Calculated properties

formula & symmetry & system & method & volume [Å³/atom] & experimental value \\
\hline
monoclinic InGeO2N & C2/m, No. 12 & - & HSE06 & 12.0 & - \\
Al3N2P & Imm2 & +1.6% biaxial strain in the (001) plane & GGA-PBEsol & 13.2 & - \\
orthorhombic ordered Sn0.125Ge0.125Si0.75 & P222_1, No. 17 & periodic 2/2 multilayer & PET-MAD-S 1.6 (machine-learned potential) & 22.1 & - \\
Cu2ZnGeTe3Se & Cm & Cm order with 50% unlike pairs & SevenNet-l3i5 (machine-learned potential) & 26.5 & - \\
rhombohedral Ir2Si3Te3 & R-3, No. 148 & - & r2SCAN+rVV10 & 21.5 & - \\
monoclinic tantalum tetraiodide & C2/m, No. 12 & - & HSE06+D3 & 33.6 & - \\
tetragonal TiNiCuSi2 (titanium nickel copper silicide) & I-4m2, No. 119 & - & r2SCAN+rVV10 & 12.9 & - \\
triclinic Tm2Te5O13 & P-1, No. 2 & - & r2SCAN+rVV10 & 14.7 & volume 15.09 Å³/atom (diffraction) \\
monoclinic MgHfNbC (magnesium hafnium niobium carbide) & P2/c, No. 13 & periodic 2/2 multilayer & r²SCAN & 17.0 & - \\
hexagonal NbTiCAs & P-6m2, No. 187 & - & r²SCAN & 13.8 & - \\
monoclinic UK2Si6O15 & C2/c, No. 15 & - & r2SCAN+U & 14.2 & - \\
C4H4O2 & P-1 & at 2 GPa & rVV10 & 8.8 & C4H4O2 (P-1) at ambient pressure: volume 9.67 Å³/atom (298 K, diffraction) \\